## Al3Zr (tetragonal, I4/mmm, 16 atoms per cell)
Measured results
unit cell volume: 279 Å³

## KNb5O13 (Pbcm, 76 atoms per cell, 150 K, diffraction)
Measured results
unit cell volume: 1020 Å³

## Ba2NdNbO6 (C2/m, Z = 2, diffraction)
Measured results
unit cell volume: 314 Å³

## NbFe2 (P63/mmc, Z = 4, 300 K, powder XRD)
Measured results
unit cell volume: 160 Å³

## Cd2P6O17 (P21/c, 50 atoms per cell, diffraction)
Measured results
unit cell volume: 700 Å³

## YB2 (hexagonal, P6/mmm, Z = 1)
Measured results
unit cell volume: 36 Å³

## Al2Si2Pb2O9 (Pbcn, 60 atoms per cell, diffraction)
Measured results
unit cell volume: 718 Å³

## H2C3Br2N2 (P41212, 72 atoms per cell, 296 K, diffraction)
Measured results
unit cell volume: 1200 Å³

## PuSe (Fm-3m, Z = 4)
Measured results
unit cell volume: 192 Å³

## YbTl (Pm-3m, 2 atoms per cell, diffraction)
Measured results
unit cell volume: 56 Å³

## Cr2S3 (R-3, hexagonal axes, Z = 6)
Measured results
unit cell volume: 509 Å³

## GeSb2Te4 (R-3m, hexagonal axes, 21 atoms per cell, powder, X-ray diffraction)
Measured results
unit cell volume: 644 Å³

## Co2CrIn (Heusler, Fm-3m, Z = 4)
Measured results
unit cell volume: 222 Å³

## Nd(OH)3 (Y(OH)3 type, P63/m, Z = 2)
Measured results
unit cell volume: 134 Å³

## Cu2H2C2Br2N3 (C2/c, 44 atoms per cell, 90 K, diffraction)
Measured results
unit cell volume: 625 Å³

## CeScSi (I4/mmm, 12 atoms per cell, single crystal, single-crystal X-ray photographs)
Measured results
unit cell volume: 292 Å³